Calculated properties

| Formula | Space group | System | Method | Remark | Result |
|---|---|---|---|---|---|
| HfZr2N | C2221, no. 20 | - | r²SCAN+rVV10 | - | mean atomic volume 17.9 Å³ per atom |
| Zr2Ni2GaSb | I-42d | - | r2SCAN meta-GGA | - | bulk modulus K 136 GPa |
| SrCrTeO6 | P312, no. 149 | - | r2SCAN meta-GGA | - | convex hull distance ΔE_hull 13 meV/atom; E_coh 4.79 eV per atom; D_calc 4.93 g/cm3; SOC-corrected formation energy -2.049 eV per atom |
| ordered Sn0.5Ge0.5Se | - | arsenic substitutional on selenium (AsSe) (next to 2 Ge and 1 Sn) in a sheet, 1/16 substitution | DFT-LDA | doubtful: it includes the strain energy of another functional's geometry | substitution energy 1.21 eV |
| CuPt-ordered GaAs0.5P0.5 | - | - | r2SCAN meta-GGA | - | mass-specific isochoric heat capacity at 298 K 0.366 kJ/(kg K) |
| Sr2Rh2Zn3 | C2/m | - | r2SCAN meta-GGA | - | λ 0.33; Σλ_ν/λ for the three lowest phonon branches (ν = 1–3) 26 %; superconducting critical temperature T_c 0.00 K; anisotropic superconducting transition temperature 0.00 K; phonon-enhanced Sommerfeld coefficient 9.3 mJ/(K² mol of formula units); spin-summed density of states at the Fermi energy 0.42 per eV per atom |
| Zr4Nb2Ga3C3 | C2/c, no. 15 | - | r2SCAN meta-GGA | - | heat of formation -0.79 eV per atom |
| ZnN4H8Cl2 | C2/m, no. 12 | - | r²SCAN+rVV10 shifted to the HSE06 gap | - | RI (long-wavelength limit) 1.72; electronic part of the relative permittivity (ε_el) 2.97; n(589 nm) 1.74; optical birefringence (λ → ∞) 0.080; birefringence Δn at 589 nm 0.084; Abbe number V_d 55 |
| Ta4Ni | Fmmm, no. 69 | - | DFT (PBEsol) | - | N(E) within ~0.2 eV of E_F 1.118 states/eV per atom |
| ScCoAl4 | Pmma, no. 51 | - | r2SCAN meta-GGA | - | absorption cross section per unit volume of a small sphere in water from 400 to 700 nm 12 μm²/μm³; absorption cross section per unit volume of a small sphere in water from 700 to 1350 nm 3.0 μm²/μm³ |
| TlYCl4 | C2/c | - | r²SCAN+rVV10 | - | effective mass of electrons 1.50 m_0 |
| Ba6PtTi5O18 | P3m1, no. 156 | - | r2SCAN meta-GGA | - | phonon cut-off frequency ν_max 789 1/cm; average phonon frequency 317 1/cm; T_D derived from the average phonon frequency 609 K; widest gap in the phonon density of states 24 1/cm; zero-point energy 59.0 meV/atom; mass-specific isochoric heat capacity at 298 K 0.388 kJ/(kg K) |
| ordered ZnTe0.2Se0.8(118) | I-4m2, no. 119 | - | r²SCAN+rVV10 | - | specific surface energy 0.63 J m-2 |
| NaNi(SO4)F·2H2O | P21/m, no. 11 | - | HSE06 hybrid DFT | - | calculated bandgap energy 6.16 eV |
| LiInPaCl6 | P-31c, no. 163 | - | r²SCAN+rVV10 | - | modulus of the indium nuclear quadrupole coupling e²Qq/h 16.6 MHz; highest-frequency In NQR line 2.77 MHz; zz component of the Cl electric-field-gradient tensor in its principal axis system -3.04 ×10²¹ V/m²; (V_xx − V_yy)/V_zz at the Cl site 0.97; modulus of the chlorine nuclear quadrupole coupling e²Qq/h 6.01 MHz; highest-frequency Cl NQR line 3.44 MHz |
| CsKReF6 | P-31c, no. 163 | - | r²SCAN shifted to the HSE06 gap | - | refractive index at 589 nm (E ⊥ c) 1.44; refractive index for 589 nm light polarised parallel to the c-axis 1.43 |
| K2PdBr4F2 | C2/m | - | r²SCAN+rVV10 | - | F 2p orbital occupancy per atom 5.6; F 2p-band center vs. VBM (occupied states) -3.25 eV |
| K3Tl2AgCl6 | C2/m, no. 12 | - | r²SCAN+rVV10 | - | convex hull distance ΔE_hull 47 meV/atom; E_coh 3.16 eV per atom; D_calc 4.02 g/cm3; SOC-corrected formation energy -1.588 eV per atom |
| Fe3Pt2Ni | P3m1, no. 156 | - | DFT (PBEsol) | - | heat of formation 0.01 eV per atom |
| In2Te | P-3m1, no. 164 | - | RPA on RPBE's orbitals, for r²SCAN's lowest face | - | surface formation energy calculated within the random-phase approximation (RPA) 0.32 J m-2 |
| V(110) on NiSi(011) (MnP structure) | - | - | r²SCAN+rVV10 | this method failed its lab check | interface separation energy 4.16 J m-2; min(W_sep, 2γ_metal) 4.16 J m-2; Young contact angle θ_Y 65 deg |
| C15H9BrClN2O3Re | P-1, no. 2 | - | r²SCAN+rVV10 | - | heat of formation -0.22 eV per atom |
| Co3TiS5 | C2/m, no. 12 | - | r²SCAN+rVV10 | - | D_calc 4.65 g/cm3; energy above the convex hull of competing phases 35 meV/atom; E_coh 4.74 eV per atom; electronic density of states at the Fermi level N(E_F) 0.27 per eV per atom |
| Y2GeO4(CO3) | P-1, no. 2 | p-type carriers | HSE06 + SOC | The holes are so heavy that they may hop rather than move in bands, which the calculation assumes | maximum S²σ/τ at 300 K 7.9 ×10¹⁰ W/(m K² s); maximum S²σ/τ at 600 K 6.6 ×10¹⁰ W/(m K² s); maximum S²σ/τ at 900 K 5.6 ×10¹⁰ W/(m K² s) |
| BaCuSnSb | Cmcm | (100) surface, 11.8 Å film | HSE06 hybrid DFT | - | N(E) within ~0.2 eV of E_F 0.432 states/eV per atom |
| CsHF3 | P21/c, no. 14 | - | HSE06 hybrid DFT | - | calculated direct band gap 4.19 eV; calculated E_g (with SOC) 4.16 eV |
| Ca4MgZn | F-43m | - | r2SCAN meta-GGA | - | shear modulus 12.3 GPa; modulus of elasticity 31.7 GPa; negative ratio of transverse to axial strain 0.29; D_calc 2.08 g/cm3; bulk modulus B 24.6 GPa; elastic anisotropy (universal index) 0.12 |
| YFe2C2 | I4/mmm, no. 139 | - | HSE06 hybrid DFT | - | heat of formation 0.28 eV per atom |
| rocksalt niobium carbide | - | - | r2SCAN meta-GGA | - | majority-minus-minority spin polarisation of the current 0.00 %; minimum plasma frequency over all directions 7.71 eV; max. eigenvalue of the ω_p tensor 7.71 eV; resistivity–mean free path product 7.1 10⁻¹⁶ Ω m²; ρ_0λ along the optimal transport axis 7.1 10⁻¹⁶ Ω m²; resistivity scaling figure of merit ρ_0 × λ (worst axis) 7.1 10⁻¹⁶ Ω m² |
| La3Si6N11 | P4bm, no. 100 | - | PBEsol ΔSCF, scaled to measurement | - | estimated lowest 4f→5d absorption energy of Ce³⁺ 2.67 eV |
| alpha-NaCuPO4 | - | - | r2SCAN meta-GGA | - | m_e* along c 18 m_0; electron effective mass along a 24 m_0 |
| Mg2(CH2O2N)(BO3) | Ama2, no. 40 | - | r2SCAN meta-GGA | - | bulk modulus K 49 GPa |